Calculated properties

* TiTa3C4 in P4/mmm, no. 123: PET-OMat-S (machine-learned potential) volume 11.0 Å³ per atom
* VH2 in I4/mmm: DFT (r2SCAN) volume 6.6 Å³ per atom; vs lab value: VH2 (Fm-3m): volume = 6.49 Å³/atom (diffraction)
* Ni3Th7As14 in Imm2, no. 44: DFT (r2SCAN) volume 22.0 Å³ per atom
* RbZn2Sb2 in I4/mmm: r²SCAN+rVV10 volume 28.2 Å³ per atom
* YCa2Si4 in P-4m2, no. 115: DFT (r2SCAN) volume 21.4 Å³ per atom
* AlNbO4 in P-4m2: DFT (PBEsol) volume 9.7 Å³ per atom
* TaVO5 in Cmcm: DFT (LDA) volume 16.4 Å³ per atom; vs lab value: TaVO5 (Pnma): volume = 16.19 Å³/atom (diffraction)
* Mg4B6O13 in I-43m: DFT (r2SCAN) volume 9.1 Å³ per atom
* ZnSi5P4 in I4/m: DFT (r2SCAN) volume 15.5 Å³ per atom
* 4H-zinc(II) sulfide, started as P63mc: Stillinger-Weber (force field) volume 19.7 Å³ per atom; vs lab value: volume = 19.81 Å³/atom (4-layer polytype, diffraction)
* MAX-phase AlTi2N, -2.4% biaxial strain in the (0001) plane: WC volume 12.5 Å³ per atom
* ordered Mg0.5Cd0.5S in P-4m2, no. 115, +2% biaxial strain in the (001) plane: DFT (PBEsol) volume 23.8 Å³ per atom
* minrecordite (ZnCaC2O6): PET-OMAD-S (machine-learned potential) volume 10.7 Å³ per atom
* yttrium monophosphide in Fm-3m, no. 225: DFT (LDA) volume 21.4 Å³ per atom; vs lab value: volume = 22.69 Å³/atom (diffraction)
* ordered Ta0.25Nb0.75 in Fm-3m, no. 225: DFT (PBEsol) volume 17.5 Å³ per atom
* Fe4BaO7 in P63/m, no. 176: r²SCAN+U volume 13.3 Å³ per atom; vs lab value: volume = 13.27 Å³/atom (diffraction)
* V2B5O10 in P321, no. 150: DFT (PBE) volume 9.4 Å³ per atom
* InNi2Y3 in Amm2, no. 38: DFT (r2SCAN) volume 22.6 Å³ per atom
* LiNbSi2O7·3H2O in P1, no. 1: DFT (r2SCAN) volume 9.7 Å³ per atom
* uranyl sulfate in I-43d, no. 220: DFT (r2SCAN) volume 15.3 Å³ per atom; vs lab value: UO2(SO4) (P21/c): volume = 15.08 Å³/atom (diffraction)
* Au2CaS2 in I41/amd, no. 141: DFT (r2SCAN) volume 22.3 Å³ per atom
* In2Na in Fd-3m, no. 227: DFT (r2SCAN) volume 27.3 Å³ per atom
* SnGe5Te3 in P3m1, no. 156: r²SCAN+rVV10 volume 25.2 Å³ per atom
* V2TiMgN4 in Pmma, no. 51: DFT (r2SCAN) volume 8.9 Å³ per atom
* KMnVO4 in Cmcm: r²SCAN+U volume 15.9 Å³ per atom; vs lab value: KMnVO4 (P21/c): volume = 14.10 Å³/atom (293 K, diffraction)
* V3LiO6 in Pnnm, no. 58: DFT (r2SCAN) volume 9.2 Å³ per atom
* Ba2HfSe4 in I4/mmm: DFT (r2SCAN) volume 31.3 Å³ per atom
* rock-salt lead(II) telluride: DFT (PBEsol) volume 33.3 Å³ per atom; vs lab value: volume = 33.60 Å³/atom (diffraction)
* BaIr2P2 in I4/mmm: optB86b-vdW volume 19.7 Å³ per atom; vs lab value: volume = 19.58 Å³/atom (diffraction)
* BeNiSi in F-43m, no. 216: DFT (r2SCAN) volume 11.8 Å³ per atom
* RuCdK2Cl6 in Fm-3m, no. 225: r²SCAN+rVV10 volume 24.6 Å³ per atom
* Si4GeC2Sn in Pm, Pm order with 71% unlike pairs: DFT (PBEsol) volume 16.2 Å³ per atom